compound	space group	case	measured	functional	remark	CTE perpendicular to c at 300 K [ppm/K]	αc at 300 K [ppm/K]
trigonal Mg3Sb2 (trimagnesium diantimonide)	P-3m1	at a pressure of 2 GPa	Mg3Sb2 (trigonal, CaAl2Si2-type, P-3m1) at ambient pressure: linear thermal expansion coefficient = 18.8 10⁻⁶/K (in the basal plane, 299 to 770 K, multi-temperature synchrotron powder XRD), linear thermal expansion coefficient = 24.2 10⁻⁶/K (along c, 299 to 770 K, multi-temperature synchrotron powder XRD)	DFT-PBEsol	doubtful	13.39	15.50